We ran HSE06 with spin–orbit coupling on hole carriers in LiMg₂Tl in #225 and found that its 300 K Seebeck coefficient when doped to 1e+18 carriers per cubic centimeter is -7 μV/K, its 300 K Seebeck coefficient when doped to 1e+19 carriers per cubic centimeter is -7 μV/K, its 300 K Seebeck coefficient when doped to 1e+20 carriers per cubic centimeter is -7 μV/K and its 300 K Seebeck coefficient when doped to 1e+21 carriers per cubic centimeter is -2 μV/K.

When HfMgPtZn in #216 (ε_biax = -1.5% in the (001) plane) is calculated with DFT-PBEsol, the minimum optical phonon frequency ω_min at the Γ point (imaginary modes negative) is 98.85 cm^-1.

We ran r2SCAN+U+rVV10 on Cl₆CuMn in #12 and found that its Mn–Cl nearest-neighbor distance is 2.27 Å and its Cu–Cl nearest-neighbor distance is 2.30 Å.

When the (100) surface of S₈Zr₂₁ in #87 (terminated by Zr over S) is calculated with DFT-r2SCAN, the change in distance of the outermost Zr atoms from the slab midplane on relaxation is 0.00 Å.

When Nd on Cd's site in CdO in Fm-3m is calculated with r2SCAN with HSE06 band edges (remark: further charges may be stable; Its formation energy is below zero at every Fermi level, so either the crystal takes up this defect in bulk, or a competing phase that would limit it isn't listed; 4f levels left out), the donor level (0/+) above E_v is 0.89 eV and the donor ionization energy (0/+) is 0.01 eV.

When SeTi in #62 is calculated with DFT (LDA), the volume per atom is 16.4 A^3/atom. In experiments on SeTi (Pnma), the volume is 17.56 Å³/atom (diffraction).

We ran DFT-HSE06 on Cs₃DyNd₂O₆ in #12 (remark: 4f levels left out) and found that its calculated minimum direct energy gap is 4.02 eV.

We ran r2SCAN+rVV10 on DyNpPo₄ in #44 and found that its volume per atom is 33.4 A^3/atom.

When CuKPaTe₃ in #63 is calculated with r2SCAN+rVV10, the hull distance is 0.0 meV atom⁻¹, the cohesive energy is 4.21 eV atom⁻¹, the ρ is 6.22 g cm⁻³ and the E_form (SOC) is -0.961 eV atom⁻¹.

We ran DFT-r2SCAN on Ag₂FeY₅ in #55 and found that its N_4d(E_F) of Y in states/(eV·Y atom) is 0.91, its N_3d(E_F) of Fe in states/(eV·Fe atom) is 0.57 and its N_4d(E_F) of Ag in states/(eV·Ag atom) is 0.053.

We ran DFT-r2SCAN on FeMn in #129 and found that its Re(ε) at 633 nm is -2.7 and its ε_2 at 633 nm is 20.

When Ta4Si in Fmmm is calculated with DFT-r2SCAN, the volume per atom is 17.0 A^3/atom.

We ran r2SCAN+rVV10 with HSE06 band edges on the zinc-blende BeTe (110)/cubic Ge (110) interface, lattice match 2 (remark: this method missed its lab check) and found that its valence-band offset (film minus the substrate) is -1.05 eV and its conduction-band offset (film minus the substrate) is 0.66 eV.

We ran DFT-r2SCAN on Cu₄Mn in #87 and found that its d ln M/d ln V is 0.37 and its bulk modulus is 143 GPa.

When INpO in #129 is calculated with rev-vdW-DF2, the unit-cell parameter a is 3.980 Å, the unit-cell edge length c is 9.047 Å, the ρ is 8.807 g cm⁻³, the mean distance to the closest neighbouring atom is 2.654 Å and the average nearest-neighbor distance around I (CN = 17) is 3.794 Å. As measured, INpO (P4/nmm) has a = 4.051, c = 9.193 Å (diffraction).

When GeHgSb₂ in #122 is calculated with r2SCAN+rVV10, the elastic constant C11 is 71.8 GPa, the elastic constant C12 is 39.3 GPa, the elastic constant C13 is 40.9 GPa, the elastic constant C33 is 68.2 GPa, the elastic constant C44 is 31.7 GPa and the elastic constant C66 is 31.6 GPa.